compound, space group, case, functional, remark, result, measured
Fe2Pt5Ga, No. 55, -, DFT (r2SCAN), -, states at the Fermi level per eV per atom of its element (Fe 3d) 0.85; states at the Fermi level per eV per atom of its element (Pt 5d) 0.24; states at the Fermi level per eV per atom of its element (Ga 4s) 0.028; states at the Fermi level per eV per atom of its element (Ga 4p) 0.14, -
CdHg6Se5Te2, No. 160, on the lattice of MgHg6Se5Te2, DFT (r2SCAN), without LO-TO splitting, highest zone-center phonon 189 cm⁻¹, -
YScO3(001) (Pnma) covered by Sr2Nb2O7(010) (Cmc21), -, -, r2SCAN+rVV10, -, work of separation 1.35 J/m²; shortest distance across 2.36 Å; interface dipole -0.93 eV, -
Ba2ScRuO6, No. 225, -, DFT (r2SCAN), -, largest spin moment within a sphere 1.53 μB, "ordered moment = 2.04 μB (for Ru, 3 K, neutron powder diffraction)"
Ta3TiRh2, No. 99, -, DFT (r2SCAN), -, density of states within about 0.2 eV of the Fermi level 0.783 states/eV per atom, -
Pt2InSe3, P-3m1, -, DFT (r2SCAN), -, wavelength (dip in reflectance) 500 nm; reflectance (dip in reflectance) 44 %, -
Cu2WTe4, No. 121, -, rev-vdW-DF2, -, density 7.03 g/cm³; energy above competing phases 57 meV/atom, -
a-Al0.6Si0.4O1.7 on 4H-SiC, -, -, r2SCAN with hybrid band edges, a learned potential made the glass; this method failed a lab check: barrier for electrons, electron barrier 1.52 eV, -
PdAl, Pm-3m, on the lattice of PdCu, OFR2, -, density of states within about 0.2 eV of the Fermi level 0.300 states/eV per atom; mean Fermi velocity 10.62 10⁵ m/s, -
Sr2FeSbO6, No. 87, -, r2SCAN+U and HSE06, -, strongest infrared line 627 cm-1; strongest infrared line's intensity 2216 km/mol; total infrared intensity 9345 km/mol; highest polar longitudinal frequency 751 cm-1, -
CoSi2, I4/mcm, at 4.5 GPa, DFT (r2SCAN), -, theoretical band gap 0.00 eV, -
Co2NiGa3, No. 123, -, DFT (r2SCAN), -, bulk modulus 178 GPa, -